First-principles data

## AlHf4 (I4/m)
r2SCAN+D3(BJ) results
average volume per atom: 20.6 Å3/atom

## B2PAs (R3m)
r2SCAN-L results
average volume per atom: 12.7 Å3/atom

## TaVNbRu (Imma)
r2SCAN+SOC results
average volume per atom: 15.6 Å3/atom

## ZrTiGe (P4/nmm)
PET-OMat-S (machine-learned potential) results
average volume per atom: 18.7 Å3/atom

## B3Al3P2Sb4 (P3m1)
r²SCAN results
average volume per atom: 20.0 Å3/atom

## CsCl-type GaCo, at 9 GPa
HSE06 results
average volume per atom: 11.0 Å3/atom
experimental value: GaCo (Pm-3m) at ambient pressure: volume = 11.92 Å³/atom (diffraction)

## Ni5YSi3 (Pnma)
r²SCAN results
average volume per atom: 12.8 Å3/atom

## LiTeI4 (Cccm)
r2SCAN+rVV10 results
average volume per atom: 36.4 Å3/atom

## AuZr (P4/nmm)
HSE06 results
average volume per atom: 19.8 Å3/atom

## YRh2NiB (P4/mmm), -1% uniaxial strain along [100]
r2SCAN-L results
average volume per atom: 14.0 Å3/atom

## SrLiBr3 (C2/c)
r2SCAN+rVV10 results
average volume per atom: 29.9 Å3/atom

## Zr2Sr3O7 (Ccce)
r²SCAN results
average volume per atom: 14.8 Å3/atom

## Cu2IrTi (P4/nmm)
r²SCAN results
average volume per atom: 13.4 Å3/atom

## VSnO2 (C2/m)
r2SCAN+U results
average volume per atom: 13.6 Å3/atom

## Zn2MgO3 (P3m1)
SevenNet-l3i5+D3(BJ) (machine-learned potential) results
average volume per atom: 12.1 Å3/atom

## Pt2Ni (Pnma)
r²SCAN results
average volume per atom: 14.2 Å3/atom

## Ga2Al2P3Bi (P3m1)
PET-OMAD-S (machine-learned potential) results
average volume per atom: 22.6 Å3/atom

## SnY3Se2 (P-3m1)
r²SCAN results
average volume per atom: 26.2 Å3/atom

## Ca3Ge0.905Sn0.095O (Pm-3m), disordered solid solution
r²SCAN results
average volume per atom: 21.0 Å3/atom

## VMoSiGe3 (Cm)
r2SCAN+SOC results
average volume per atom: 14.3 Å3/atom

## C5H4BF3N2O3 (Pca2_1)
r2SCAN+rVV10 results
average volume per atom: 10.7 Å3/atom
experimental value: volume = 11.24 Å³/atom (173 K, diffraction)

## rhombohedral lanthanum aluminate, -3% biaxial strain in the (0001) plane
PBEsol+D3(BJ) results
average volume per atom: 10.1 Å3/atom
experimental value: unstrained LaAlO3 (R-3c): volume = 10.85 Å³/atom (diffraction)

## AlCuPt (Imma), at 5 GPa
PET-OMat-S (machine-learned potential) results
average volume per atom: 13.4 Å3/atom

## Mn2Ta (P6_3/mmc)
BEEF-vdW results
average volume per atom: 13.4 Å3/atom
experimental value: volume = 13.26 Å³/atom (diffraction)

## ZrRb2ClI2Br3 (Fmm2)
PET-MAD-S 1.6 (machine-learned potential) results
average volume per atom: 37.1 Å3/atom

## Cu6Mg2Si3 (Ibam)
r²SCAN results
average volume per atom: 13.4 Å3/atom

## Zr2Te (Cmcm), +3% biaxial strain in the (010) plane
r²SCAN results
average volume per atom: 23.2 Å3/atom

## Tl4PuSe4 (C2/m)
r2SCAN+rVV10 results
average volume per atom: 30.1 Å3/atom

## CoMnSi4 (P4/mmm)
r²SCAN results
average volume per atom: 12.6 Å3/atom

## TaTi3 (I4/mmm)
PBEsol results
average volume per atom: 16.9 Å3/atom

## KMn8O16 (P-1)
r2SCAN+U results
average volume per atom: 11.1 Å3/atom

## CuPd2Zn (Fm-3m), -0.8% biaxial strain in the (110) plane
r²SCAN results
average volume per atom: 13.4 Å3/atom